Task: estimate the DFT (r2SCAN) result for kyanite (Al₂SiO₅) in P-1, #2 (-1.6% uniaxial strain along [100]).
Answer: volume 9.1 Å³ per atom
As measured, unstrained Al2SiO5 (P-1) has a volume of 9.17 Å³/atom (diffraction).

Q: What does r2SCAN+U give for NaNiHP2O7 in P-1?
A: The volume is 10.6 Å³ per atom.

Task: estimate the MACE-MPA-0 (machine-learned potential) result for Fe3In in Pm-3m.
Answer: volume 14.0 Å³ per atom

Task: estimate the DFT (r2SCAN) result for Be2Cd3Se2Te3 in Imm2 (at 2 GPa).
Answer: volume 26.4 Å³ per atom

Q: What does r2SCAN+rVV10 give for Ba₃Ag₂Bi₄ in C2/m, #12?
A: The volume is 33.8 Å³ per atom.

Q: What does rev-vdW-DF2 give for HfPtS₃Se in Cm, #8?
A: The volume is 21.3 Å³ per atom.

Task: estimate the PET-MAD-S 1.6 (machine-learned potential) result for AlB4N5 in I-4 (+1.5% uniaxial strain along [001]).
Answer: volume 6.7 Å³ per atom

Q: What does hybrid DFT (HSE06) give for CaLuGaO₄ in Pnma, #62?
A: The volume is 13.7 Å³ per atom.